crystal  space group  system  expt.  functional  V/N [A^3/atom]
Rb2KAs2Cl9  P321  -  -  r2SCAN+rVV10  27
CoRhTa  P6₃/mmc  -1.5% (0001) biaxial strain  -  rSCAN  13
Co₄MgCa  F4̄3m  +1.5% uniaxial strain parallel to [001]  -  DFT-PBEsol  14
In2PSb  I-42d  -  -  BEEF-vdW  32
Ba₃GeAlSn₂  Imm2  -  -  PET-OMat-S (machine-learned potential)  36
delafossite CuInO2  R-3m  -0.75% uniaxial strain along [11-20]  unstrained CuInO2 (R-3m): volume 13.60 Å³/atom (diffraction)  DFT-HSE06  14
CdMgGe₂As₄  I4̄  external pressure of 2 GPa  -  SCAN  24
AuLi₃Se₂  R3̄c  -  -  DFT-PBEsol  19
AlPS4  P21/c  -  AlPS4 (P222): volume 23.99 Å³/atom (diffraction)  r2SCAN+rVV10  23
double perovskite CoFeLa₂O₆  R3̄  -  -  PET-OMat-S (machine-learned potential)  12
Ba4Ti11O26  P1  -  -  DFT-r2SCAN  13
WCa₃O₅Cl₂  Pnma  -  -  DFT-r2SCAN  17
YLi₃As₂  P3̄m1  -  -  DFT-PBEsol  17
Ge₇Si₆C  R3m  external pressure of 4 GPa  -  DFT-PBEsol  19
TaCsS₃  P6₃mc  -  -  r2SCAN+rVV10  27
AgCsF₂  Cmcm  -  -  DFT-r2SCAN  20
Ge2OF2  C2/m  -  -  r2SCAN+rVV10  16
2H-tungsten diselenide  -  external pressure of 1.5 GPa  WSe2 (P63/mmc) at ambient pressure: volume 20.26 Å³/atom (diffraction)  r2SCAN+rVV10  20
Hf₃ZnN₂  P6₃/mmc  -  -  DFT-r2SCAN  14
CsPbF3  R3c  -  volume 21.84 Å³/atom (diffraction)  r2SCAN+rVV10  21
TaCs₂OBr₅  I4mm  external pressure of 4.5 GPa  -  SG4  27
La3Ir0.875Nb0.125O7  Cmcm  random alloy  -  DFT-r2SCAN  15
Zn₂Ca₂SiGe  C2/m  -  -  DFT-HSE06  22
MgCdAs4  F222  1 + 1 superlattice  -  PET-OMat-S (machine-learned potential)  26